Experimentally, BN (F-43m) has a = 3.615 Å (cubic (fcc)) and a density of 3.45 g/cm³ (zincblende, 298 K). Calculations on BN (boron nitride) [F$\bar{4}$3m] with PBEsol yield an a of 3.608 Å, a theoretical density of 3.510 g/cm3, a mean NN distance of 1.562 Å and a minimum distance from B to any other atom of 1.562 Å.
As measured, LaB6 (Pm-3m) has a = 4.155 Å (294 K) and a density of 4.6 g/cm³. Calculations on LaB$_{6}$ (lanthanum hexaboride) [Pm$\bar{3}$m] with r²SCAN yield an a of 4.153 Å, a theoretical density of 4.725 g/cm3 and a mean NN distance of 1.860 Å.
Calculations on MgCdSe2 [P3m1] with PBEsol yield an a of 4.266 Å, a cell parameter along the c axis of 13.81 Å, a theoretical density of 4.497 g/cm3 and a mean NN distance of 2.595 Å.
As measured, AuSb2 (C2 (pyrite type), Pa-3) at ambient pressure has a = 6.64 Å. As measured, AuSb2 (aurostibite, Pa-3) at ambient pressure has a density of 9.91 g/cm³ (from X-ray cell). With PBEsol, we obtain for pyrite-type gold diantimonide (P = 8 GPa) an a of 6.503 Å, a theoretical density of 10.64 g/cm3, a mean NN distance of 2.694 Å, a shortest bond length from Sb to its first coordination sphere of 2.694 Å, a maximum first-shell Sb–neighbour separation r$_{max}$ of 2.843 Å and a ΔV/V$_{0}$ of -7.357 %.
With r²SCAN, we obtain for N on the O site (NO) (next to 1 W) in alpha-tungstic oxide [P4/ncc] (dopant: N, 4.17%) (remark: doubtful: the cells may differ in a second way, such as a distortion that only some of them made, so their differences needn't come from the stated change) an a of 5.290 Å, a cell parameter along the c axis of 7.836 Å, an avg. dopant–NN distance of 1.801 Å and a change in cell volume per atom of 0.844 %.
As measured, TiN (cubic, Fm-3m) at ambient pressure has a density of 5.4 g/cm³ (293 K). As measured, TiN (fcc, Fm-3m) at ambient pressure has a = 4.24 Å (bulk). Calculations on osbornite (titanium(III) nitride) (P = 3 GPa) with PBEsol yield an a of 4.190 Å, a theoretical density of 5.585 g/cm3, a mean NN distance of 2.095 Å, a shortest bond length from N to its first coordination sphere of 2.095 Å, a maximum first-shell N–neighbour separation r$_{max}$ of 2.095 Å and a ΔV/V$_{0}$ of -0.967 %.
Measurements on Ir3Zr (Pm-3m) find a = 3.94 Å (diffraction). With PBEsol, we obtain for L12 Ir$_{3}$Zr an a of 3.935 Å, a theoretical density of 18.20 g/cm3 and a mean NN distance of 2.783 Å.
Experimentally, SrS (Fm-3m) has a = 6.01 Å (rock salt) and a density of 3.643 g/cm³. Calculations on rock-salt SrS [Fm-3m] with PBEsol yield an a of 5.968 Å, a theoretical density of 3.740 g/cm3 and a mean NN distance of 2.984 Å.
Calculations on AuPt [P$\bar{6}$m2] (-0.5% strain applied along the [0001] axis) with r²SCAN yield an a of 2.807 Å, a cell parameter along the c axis of 4.805 Å, a theoretical density of 19.85 g/cm3, a mean NN distance of 2.807 Å, a shortest bond length from Au to its first coordination sphere of 2.807 Å and a maximum first-shell Au–neighbour separation r$_{max}$ of 2.898 Å.
As measured, BP (sphalerite, F-43m) has a density of 2.97 g/cm³ (theoretical (X-ray) density). Calculations on wurtzite BP [P63mc] with PBEsol yield an a of 3.180 Å, a cell parameter along the c axis of 5.275 Å, a theoretical density of 3.005 g/cm3, a mean NN distance of 1.952 Å, a shortest bond length from B to its first coordination sphere of 1.952 Å and a maximum first-shell B–neighbour separation r$_{max}$ of 1.973 Å.
In the lab, NbP (tetragonal, I41md) at ambient pressure shows a density of 6.5 g/cm³ (298 K). In the lab, NbP (β, NbAs type, I41md) at ambient pressure shows a = 3.334, c = 11.378 Å. With PBEsol, we obtain for NbP [I41md] (at 7.5 GPa) an a of 3.289 Å, a cell parameter along the c axis of 11.09 Å, a theoretical density of 6.855 g/cm3, a mean NN distance of 2.489 Å, a shortest bond length from Nb to its first coordination sphere of 2.489 Å and a maximum first-shell Nb–neighbour separation r$_{max}$ of 2.496 Å.
In the lab, MoC (γ, hexagonal, P-6m2) at ambient pressure shows a = 2.9 Å and a density of 8.7 g/cm³. With PBEsol, we obtain for gamma-molybdenum monocarbide [P$\bar{6}$m2] (P = 15 GPa) an a of 2.852 Å, a cell parameter along the c axis of 2.778 Å, a theoretical density of 9.163 g/cm3, a mean NN distance of 2.154 Å, a shortest bond length from C to its first coordination sphere of 2.154 Å and a maximum first-shell C–neighbour separation r$_{max}$ of 2.154 Å.
In the lab, Ir5VSc2B2 (P4/mbm) shows a = 9.29, c = 3.116 Å (Ti3Co5B2 type, 298 K). Calculations on Ir$_{5}$VSc$_{2}$B$_{2}$ [P4/mbm] with PBE yield an a of 9.291 Å and a cell parameter along the c axis of 3.160 Å.
Calculations on ZnSiN$_{2}$ (zinc silicon nitride) [P3m1] ((0001) biaxial strain, ε = +1%) with PBEsol yield an a of 3.071 Å, a cell parameter along the c axis of 5.182 Å, a theoretical density of 4.766 g/cm3, a mean NN distance of 1.786 Å, a shortest bond length from Zn to its first coordination sphere of 1.943 Å and a maximum first-shell Zn–neighbour separation r$_{max}$ of 2.085 Å.
When unstrained ZnTe (wurtzite, P63mc) is measured, a = 4.31, c = 7.09 Å (298 K). When unstrained ZnTe (zincblende, F-43m) is measured, the density is 5.7 g/cm³. With PBEsol, we obtain for wurtzite zinc telluride [P6$_{3}$mc] (+0.8% strain applied along the [0001] axis) an a of 4.262 Å, a cell parameter along the c axis of 7.085 Å, a theoretical density of 5.751 g/cm3, a mean NN distance of 2.622 Å, a shortest bond length from Zn to its first coordination sphere of 2.622 Å and a maximum first-shell Zn–neighbour separation r$_{max}$ of 2.636 Å.
Experiment gives unstrained GeSSe (α) a density of 4 g/cm³. With r2SCAN+D3(BJ), we obtain for GeSSe [P3m1] (-1.5% uniaxial strain along [0001]) an a of 3.506 Å, a cell parameter along the c axis of 5.904 Å, a theoretical density of 4.854 g/cm3, a mean NN distance of 2.466 Å, a shortest bond length from Se to its first coordination sphere of 2.517 Å and a maximum first-shell Se–neighbour separation r$_{max}$ of 2.517 Å.
Calculations on Sn on the Al site (SnAl) (next to 3 Rh) in Al$_{6}$RhCo [P$\bar{6}$m2] (1-in-24 replacement) with PBE yield an a of 4.262 Å, a cell parameter along the c axis of 7.683 Å, an avg. dopant–NN distance (3 neighbors) of 2.568 Å and a change in cell volume per atom of 1.934 %.
With r²SCAN, we obtain for NiMgKO$_{6}$I [P312] an a of 5.184 Å, a cell parameter along the c axis of 6.461 Å, a theoretical density of 3.810 g/cm3, a mean NN distance of 2.024 Å and a shortest interatomic distance of 1.893 Å.
In the lab, TlNaO2 (R-3m) shows a = 3.35, c = 16.5 Å (α-NaFeO2 type). With PBEsol, we obtain for TlNaO$_{2}$ [R$\bar{3}$m] an a of 3.368 Å, a cell parameter along the c axis of 16.48 Å, a theoretical density of 7.982 g/cm3, a mean NN distance of 2.344 Å, a shortest bond length from Na to its first coordination sphere of 2.460 Å and a maximum first-shell Na–neighbour separation r$_{max}$ of 2.460 Å.
As measured, PbS (Fm-3m) has a = 5.936 Å (galena) and a density of 7.61 g/cm³ (cubic). With PBEsol, we obtain for galena (lead sulphide) an a of 5.898 Å, a theoretical density of 7.747 g/cm3 and a mean NN distance of 2.949 Å.
With PBEsol, we obtain for Ti2VCN2 [I4/mmm] an a of 2.945 Å, a cell parameter along the c axis of 12.64 Å, a theoretical density of 5.656 g/cm3 and a mean NN distance of 2.070 Å.
When SnPt3 (Pm-3m) is measured, a = 3.99 Å (cP4). Calculations on Cu3Au-type SnPt$_{3}$ with PBEsol yield an a of 4.006 Å, a theoretical density of 18.18 g/cm3 and a mean NN distance of 2.833 Å.
Experiment gives unstrained ZnSr2N2 (I4/mmm) a = 3.857, c = 12.935 Å (diffraction). With PBEsol, we obtain for ZnSr$_{2}$N$_{2}$ [I4/mmm] ((001) biaxial strain, ε = +2.25%) an a of 3.913 Å, a cell parameter along the c axis of 12.60 Å, a theoretical density of 4.624 g/cm3, a mean NN distance of 2.086 Å, a shortest bond length from Sr to its first coordination sphere of 2.482 Å and a maximum first-shell Sr–neighbour separation r$_{max}$ of 2.772 Å.
When TiNiSn (F-43m) is measured, a = 5.927 Å (MgAgAs type (half-Heusler)) and the density is 7.14 g/cm³ (AgAsMg type, powder, X-ray density). With r²SCAN, we obtain for half-Heusler TiNiSn [F-43m] an a of 5.908 Å, a theoretical density of 7.256 g/cm3, a mean NN distance of 2.558 Å, a shortest bond length from Ti to its first coordination sphere of 2.558 Å and a maximum first-shell Ti–neighbour separation r$_{max}$ of 2.558 Å.
In experiments on unstrained AuCu (tetra-auricupride, P4/mmm), the density is 15.03 g/cm³. In experiments on unstrained AuCu (P4/mmm), a = 2.8, c = 3.67 Å (diffraction). Calculations on L10 AuCu [P4/mmm] (+1% biaxial strain in the (001) plane) with PBEsol yield an a of 2.869 Å, a cell parameter along the c axis of 3.466 Å, a theoretical density of 15.16 g/cm3, a mean NN distance of 2.668 Å, a shortest bond length from Au to its first coordination sphere of 2.668 Å and a maximum first-shell Au–neighbour separation r$_{max}$ of 2.869 Å.
Calculations on Ni$_{3}$Pd$_{2}$PtSi$_{3}$ [Amm2] with PBE yield an a of 3.508 Å, a lattice parameter b of 10.63 Å, a cell parameter along the c axis of 6.188 Å, a theoretical density of 9.616 g/cm3, a mean NN distance of 2.374 Å and a shortest bond length from Si to its first coordination sphere of 2.325 Å.
As measured, Ba2N (R-3m) at ambient pressure has a = 4.029, c = 22.425 Å (293 K). With r²SCAN, we obtain for Ba$_{2}$N (dibarium nitride) [R$\bar{3}$m] (P = 0.5 GPa) an a of 3.987 Å, a cell parameter along the c axis of 22.70 Å, a theoretical density of 4.601 g/cm3, a mean NN distance of 2.742 Å, a shortest bond length from N to its first coordination sphere of 2.742 Å and a maximum first-shell N–neighbour separation r$_{max}$ of 2.742 Å.
As measured, ZnCdPt2 (P4/mmm) has a = 2.9, c = 7.24 Å (diffraction). Calculations on ZnCdPt$_{2}$ [P4/mmm] with PBEsol yield an a of 2.902 Å, a cell parameter along the c axis of 7.245 Å, a theoretical density of 15.46 g/cm3 and a mean NN distance of 2.682 Å.
In the lab, Rb (bc cubic, Im-3m) at ambient pressure shows a density of 1.53 g/cm³ (293 K). In the lab, Rb (bcc, Im-3m) at ambient pressure shows a = 5.7 Å. Calculations on Rb [Im-3m] (at 1.5 GPa) with PBEsol yield an a of 5.044 Å, a theoretical density of 2.212 g/cm3, a mean NN distance of 4.368 Å, a shortest bond length from Rb to its first coordination sphere of 4.368 Å, a maximum first-shell Rb–neighbour separation r$_{max}$ of 4.368 Å and a ΔV/V$_{0}$ of -25.56 %.
With PBEsol, we obtain for AlGaPSb [Pmm2] (-2.4% strain applied along the [010] axis) an a of 4.093 Å, a lattice parameter b of 3.995 Å, a cell parameter along the c axis of 5.865 Å, a theoretical density of 4.319 g/cm3, a mean NN distance of 2.447 Å and a shortest bond length from Sb to its first coordination sphere of 2.581 Å.
When unstrained SnS2 (berndtite, P-3m1) is measured, the density is 4.5 g/cm³ (synthetic). When unstrained SnS2 (trigonal, P-3m1) is measured, a = 3.64, c = 5.87 Å. With PBE+D3(BJ), we obtain for berndtite (stannic sulfide) [P$\bar{3}$m1] ((0001) biaxial strain, ε = +0.75%) an a of 3.695 Å, a cell parameter along the c axis of 5.741 Å, a theoretical density of 4.472 g/cm3, a mean NN distance of 2.590 Å, a shortest bond length from Sn to its first coordination sphere of 2.590 Å and a maximum first-shell Sn–neighbour separation r$_{max}$ of 2.590 Å.
With PBEsol, we obtain for RuCuAl2 [P4/mmm] an a of 3.040 Å, a cell parameter along the c axis of 5.648 Å, a theoretical density of 6.954 g/cm3, a mean NN distance of 2.561 Å and a shortest interatomic distance of 2.550 Å.